Calculated properties

We ran r2SCAN + spin-orbit coupling on CuAlAt4 in I-4, tetragonal and found that its r²SCAN bandgap including SOC is 1.35 eV.

We ran r2SCAN + spin-orbit coupling on RbTlCaBr4 in I4mm, tetragonal and found that its r²SCAN bandgap including SOC is 3.94 eV.

When Sr2YbAsCl3 in P4/mmm, tetragonal is calculated with r2SCAN + spin-orbit coupling, the r²SCAN bandgap including SOC is 0.00 eV.

We ran r2SCAN + spin-orbit coupling on C6H8ClNO in P2_1/c, monoclinic and found that its r²SCAN bandgap including SOC is 3.39 eV.

When Mg2CdO2(SO4) in P-1, triclinic is calculated with r2SCAN + spin-orbit coupling, the r²SCAN bandgap including SOC is 3.61 eV.

When RbNaAuAs in P2_1/m, monoclinic is calculated with r2SCAN + spin-orbit coupling, the r²SCAN bandgap including SOC is 0.62 eV.

We ran r2SCAN + spin-orbit coupling on Tl3Hg2Cl7 in I4/mmm, tetragonal and found that its r²SCAN bandgap including SOC is 0.93 eV.

We ran r2SCAN + spin-orbit coupling on KAgCu2Cl4 in I222, orthorhombic and found that its r²SCAN bandgap including SOC is 2.00 eV.

We ran r2SCAN + spin-orbit coupling on C8H15F3N4O4 in P2_1, monoclinic and found that its r²SCAN bandgap including SOC is 5.35 eV.

We ran r2SCAN + spin-orbit coupling on MgSO4 in I-4, tetragonal and found that its r²SCAN bandgap including SOC is 6.38 eV.

We ran r2SCAN + spin-orbit coupling on K2Ti4O9 in C2/m and found that its r²SCAN bandgap including SOC is 3.57 eV. Experiment gives it a band gap of 3.54 eV (optical absorption edge).

We ran r2SCAN + spin-orbit coupling on orthorhombic CaPbO3 and found that its r²SCAN bandgap including SOC is 1.21 eV.

When CuBr-IV is calculated with r2SCAN + spin-orbit coupling, the r²SCAN bandgap including SOC is 1.32 eV. Experimentally, CuBr (zinc blende, F-43m) has a band gap of 3.05 eV (298 K).

We ran r2SCAN + spin-orbit coupling on SrMoO4 in C2/m, monoclinic and found that its r²SCAN bandgap including SOC is 4.55 eV.

We ran r2SCAN + spin-orbit coupling on Cs8In2O7 in P21/c and found that its r²SCAN bandgap including SOC is 2.60 eV.

We ran r2SCAN + spin-orbit coupling on Rb2TiCl5F in I4mm and found that its r²SCAN bandgap including SOC is 2.35 eV.